DFT results

| formula | space group | case | experiment | theory | remark | result |
|---|---|---|---|---|---|---|
| KNa4Cl5 | Immm, orthorhombic | - | - | DFT-HSE06 | - | volume 25 Å³ per atom |
| Zr2ZnN | R-3m, rhombohedral | - | - | DFT-r2SCAN | - | states at the Fermi level per eV per atom of its element (Zr 4d) 0.63; states at the Fermi level per eV per atom of its element (Zn 3d) 0.012; states at the Fermi level per eV per atom of its element (N 2p) 0.11 |
| Ag2PdF4 | P2_1/c, monoclinic | - | - | DFT-r2SCAN | - | mean Bader basin volume (Ag) 17.6 Å³; mean Bader basin volume (Pd) 15.3 Å³; mean Bader basin volume (F) 12.4 Å³ |
| Li2Hg2PSb | R3m, rhombohedral | ε = -1.5% along [1-100], all other strain components zero | - | DFT-r2SCAN | - | density of states within about 0.2 eV of the Fermi level 0.063 states/eV per atom; energy relative to the unstrained cell 1.235 meV/atom; uniaxial stress, positive in tension -1.219 GPa |
| RbSb | P2_12_12_1, orthorhombic | using the r2SCAN-rVV10 relaxed structure | band gap = 0.88 eV | r2SCAN0 | - | computed least direct gap 1.90 eV |
| Sr2NpPuO6 | P2_1/c, monoclinic | - | - | DFT-r2SCAN | - | hole mass (at 19° from the normal to the ab plane) 3.9 m_e; hole mass (along b) 4.3 m_e; hole mass (at 19° from a) 7.1 m_e |
| tetragonal MgF2(100)/cubic ScN(100) interface | - | - | - | r2SCAN+rVV10 with HSE06 band edges | - | valence offset (film less substrate) -6.27 eV; conduction offset (film less substrate) 2.43 eV |
| Rh3Tl4 | R-3m, rhombohedral | - | - | SCAN | - | computed band gap 0.0 eV |
| MnOSe | Pnma | at 600 K | - | r2SCAN+rVV10 | - | lattice thermal conductivity within one 100 nm grain (a) 11 W/(m K); lattice thermal conductivity within one 100 nm grain (b) 14 W/(m K); lattice thermal conductivity within one 100 nm grain (c) 0.70 W/(m K) |
| Sr2FeCrAsO3 | P4/nmm, tetragonal | - | - | DFT-r2SCAN | - | field gradient Vzz (As) -0.66 ×10²¹ V/m²; field gradient's asymmetry (As) 0.30; quadrupole coupling size (As) 4.98 MHz; highest NQR line (As) 2.53 MHz |
| Y6CuS4 | Cmcm, orthorhombic | - | - | DFT-r2SCAN | - | field gradient Vzz (Cu) -3.22 ×10²¹ V/m²; field gradient's asymmetry (Cu) 0.35; quadrupole coupling size (Cu) 17.1 MHz; highest NQR line (Cu) 8.74 MHz |
| Mg4Hg3O7 | I4/mmm, tetragonal | - | - | DFT-PBEsol | - | bulk modulus 120 GPa |
| TiW2NbO8 | Pmm2, orthorhombic | - | - | DFT-PBEsol | - | density of states within about 0.4 eV of the Fermi level 0.446 states/eV per atom |
| PdCu5 | Amm2, orthorhombic | - | - | DFT-r2SCAN | - | plasma frequency 6.87 eV; rms Fermi velocity 8.47 ×10⁵ m/s; resistivity times mean free path 9.16 ×10⁻¹⁶ Ω m²; lowest plasma frequency 6.65 eV; highest plasma frequency 7.05 eV; resistivity times mean free path along best axis 8.90 ×10⁻¹⁶ Ω m² |
| RhPt5(10-14) surface | P-3m1, trigonal | - | - | DFT-r2SCAN | - | surface energy 1.8 J/m² |
| nevskite (BiSe) | - | uniaxially strained by -0.75% along [1-100] | unstrained BiSe (Fm-3m): volume = 26.87 Å³/atom (diffraction) | SevenNet-l3i5+D3(BJ) (machine-learned potential) | - | volume 29 Å³ per atom |
| TaMoRu3Co3 | P4mm, tetragonal | - | - | DFT-HSE06 | - | density of states within about 0.2 eV of the Fermi level 0.379 states/eV per atom |
| amorphous germanium-phosphorus-tellurium (18 at.% Ge, 7 at.% P and 75 at.% Te) | - | - | - | r2SCAN+rVV10 | a learned potential made the glass; this method failed its lab check; its conductivities tend to be low | Allen-Feldman thermal conductivity (100 K) 0.121 W/(m K); Allen-Feldman thermal conductivity (150 K) 0.125 W/(m K); Allen-Feldman thermal conductivity (200 K) 0.126 W/(m K); Allen-Feldman thermal conductivity (250 K) 0.127 W/(m K); Allen-Feldman thermal conductivity (400 K) 0.128 W/(m K); Allen-Feldman thermal conductivity (500 K) 0.128 W/(m K) |
| La3CoSn | Pm-3m, cubic | - | - | PET-OMat-S (machine-learned potential) | - | lowest optical phonon at the zone centre (negative if imaginary) 55.04 cm⁻¹ |
| ScInS3 | Cmc2_1, orthorhombic | - | - | r2SCAN and r2SCAN+rVV10 | - | electronic permittivity 6.19; ionic permittivity 6.04; refractive index 2.49; birefringence 0.392; reflectance below the gap 0.182; electronic polarisability 17.6 Å³ per formula unit |
| Zn0.125Cd0.875Te/Cd0.4375Mg0.5625Te on Zn0.25Cd0.75Te(001) | - | - | - | HSE06+SOC | - | electron barrier from the first layer into the second 0.479 eV; hole barrier from the first layer into the second 0.395 eV; computed first layer's gap 1.30 eV; computed second layer's gap 2.18 eV |
| CsPd2F5 | Imma, orthorhombic | - | - | DFT-r2SCAN | - | highest mode slope 9.6 cm-1/GPa; highest mode Gruneisen parameter 0.68; least Gruneisen parameter of modes from 50 cm-1 -0.4; bulk modulus 37 GPa |
| InAl8(001) surface | I4/mmm, tetragonal | d_slab = 6.0 Å | - | r2SCAN+SOC | - | surface energy 0.9 J/m² |
| La2Ni4P3 | I-4m2, tetragonal | - | - | DFT-r2SCAN | - | lowest optical phonon at the zone centre (negative if imaginary) 82.29 cm⁻¹ |
| Cd3ZnSe4 | P-43m, cubic | substitutional aluminum on the zinc site (AlZn) | - | r2SCAN+rVV10 with HSE06 band edges | - | transition level above valence band (+1/0) 1.68 eV; transition level below conduction band (+1/0) 0.02 eV |
| C14H13N3O3 | Cc, monoclinic | - | - | DFT-HSE06 | - | computed least direct gap 2.67 eV; computed band gap with spin-orbit coupling 2.64 eV |
| Ca2BN2 | I4/mmm, tetragonal | - | - | DFT-r2SCAN | - | bulk modulus 63 GPa |
| Sc3As2Te | P6_3/mmc, hexagonal | - | - | DFT-r2SCAN | - | electrons per atom (filled shells, Sc 3d) 1.8; band centre from the Fermi level (filled shells, Sc 3d) -2.92 eV; electrons per atom (filled shells, As 4s) 1.6; band centre from the Fermi level (filled shells, As 4s) -11.33 eV; electrons per atom (filled shells, As 4p) 4.1; band centre from the Fermi level (filled shells, As 4p) -3.25 eV |
| low-temperature monoclinic BaBiO3 | P2_1/c, monoclinic | - | - | r2SCAN+SOC | The undoped crystal's own electrons and holes change the coefficient by 10 μV/K or more up to 10¹⁸ per cm³ at 300 K, up to 10²⁰ at 600 K and up to 10²⁰ at 900 K, and the second set's often at heavier doping and lower temperature too. Those values, of which some even have their sign reversed, hang on the gap, and on giving electrons and holes the same relaxation time. r2SCAN usually makes a gap too narrow. HSE06 gives these bands a gap of 0.60 eV | undoped Seebeck coefficient (third, 300 K) -308 μV/K; undoped Seebeck coefficient (third, 600 K) -145 μV/K; undoped Seebeck coefficient (third, 900 K) -100 μV/K |
| L11 PtAg | R-3m | - | - | DFT-r2SCAN | - | computed band gap 0.0 eV |
| CeNp2Zr3N6 | C2/m, monoclinic | - | - | DFT-r2SCAN | - | volume 14 Å³ per atom |
| Ca5Au4Bi | P4/mmm | - | - | DFT-r2SCAN | - | formation energy -0.8 eV per atom |